Calculated properties

- In3P2As (space group I-4m2): DFT-PBEsol elastic stiffness constant C33 88.83 GPa, elastic stiffness constant C44 40.28 GPa, VRH Poisson's ratio 0.292, empirically predicted hardness HV 4.581 GPa, aggregate compressional wave velocity VP 4.516 km s⁻¹, aggregate shear-wave velocity VS 2.447 km s⁻¹
- Nb2SnO6 (space group P-3m1): DFT-r2SCAN (remark: doubtful) me* 1.36 m_0
- PtO2 (space group P42/mnm), on the lattice of SnO2: DFT-PBE electronic DOS in a window of about ±0.2 eV centered on the Fermi energy 0.711 states/eV per atom
- KNbS2 (space group R-3m): DFT-HSE06 theoretical Eg (direct) 1.60 eV
- hexagonal La(OH)3 (space group P63/m): DFT-r2SCAN mass density 4.42 g/cm3, energy relative to competing phases -49 meV atom⁻¹, cohesion energy 4.87 eV/atom; vs measured: density 4.45 g/cm³ (hexagonal)
- CsBa2LuS4 (space group Cmmm): DFT-HSE06 theoretical Eg (direct) 2.91 eV
- zincblende BeTe: HSE06@PBE theoretical Eg 2.58 eV; vs measured: band gap 2.8 eV (zinc blende, 300 K, indirect, optical reflection)
- 2H-Si0.5Ge0.5: PBE0@PBE theoretical Eg 1.59 eV; vs measured: Si0.5Ge0.5 (alloy, amorphous): optical gap 1.45 eV (film, hydrogenated a-Si,Ge:H, about 50 at.% Ge, glow discharge, Tauc plot)
- NaCl-type PaAs: DFT-r2SCAN volume per atom 24.2 Å^3/atom
- ThAu (space group Cmcm): DFT-r2SCAN volume per atom 26.1 Å^3/atom
- orthorhombic GeSe, ultrathin sheet, layer count 3: rev-vdW-DF2 cleaving energy 0.51 J m-2
- MgBe2As2 (space group P-3m1): DFT-r2SCAN mass density 4.02 g/cm3, energy relative to competing phases -64 meV atom⁻¹, cohesion energy 3.45 eV/atom
- Lu2Ni15Zn2 (space group R-3m): DFT-r2SCAN bulk modulus K 175 GPa
- Hf3Si3N8 (space group R3): DFT-HSE06 theoretical Eg^dir 3.991 eV
- Mg2TiGeO6 (space group R3): DFT (LDA) static εr 14.2
- Mg2CdAs2 (space group P-3m1): r²SCAN+rVV10 mass density 4.74 g/cm3, cohesion energy 2.73 eV/atom
- Na2HfO3 (space group P6_3/mcm): DFT-PBE E_form -2.42 eV/atom
- Mo2S3Te (space group P-6m2), P3m1 order with 12% unlike pairs: DFT (LDA) (remark: doubtful: it includes the strain energy of another functional's geometry) E_form -0.81 eV/atom
- ZrOsSi (space group Pnma): DFT-r2SCAN net spin moment 0.00 μB/atom
- ordered CuI0.5Br0.5 (space group P-4m2): DFT-HSE06 theoretical Eg (direct) 2.35 eV
- CuAuI2 (space group Ibam): r²SCAN+rVV10 mass density 7.02 g/cm3, energy relative to competing phases 60 meV atom⁻¹, cohesion energy 2.79 eV/atom
- CaMg2N2 (space group P-3m1): DFT-PBE mass density 2.89 g/cm3, cohesion energy 3.88 eV/atom
- Nb3W (space group Fm-3m): DFT-PBEsol (remark: doubtful) mixing enthalpy (reference states: Nb and W, both in space group Im-3m) -31.91 meV atom⁻¹
- TiN: DFT-PBEsol volume per atom 9.3 Å^3/atom; vs measured: volume 9.51 Å³/atom (diffraction)
- W5Ti3 (space group R32): EAM (force field) lowest Γ-point phonon frequency excluding acoustic modes (imaginary reported as negative) 94.53 cm⁻¹
- K2NbVO6 (space group Amm2): DFT-r2SCAN volume per atom 12.8 Å^3/atom
- ordered W0.5Mo0.5GeSi (space group P4mm): DFT (LDA) electronic DOS in a window of about ±0.2 eV centered on the Fermi energy 0.147 states/eV per atom
- PbZrBr6 (space group P312), sheet, 1 layer: SevenNet-0+D3(BJ) (machine-learned potential) cleaving energy 0.17 J m-2
- Li2BaTe2 (space group I4/mmm): DFT-r2SCAN mass density 4.70 g/cm3, energy relative to competing phases 39 meV atom⁻¹, cohesion energy 3.47 eV/atom
- SnVF6 (space group R-3): r²SCAN+U mass density 3.91 g/cm3, energy relative to competing phases 142 meV atom⁻¹
- NaPaN2 (space group I4_1/amd): DFT-r2SCAN net spin moment 0.00 μB/atom
- Cs2SrCdBr6 (space group R-3m): r²SCAN+rVV10 mass density 4.22 g/cm3, energy relative to competing phases 34 meV atom⁻¹, cohesion energy 3.24 eV/atom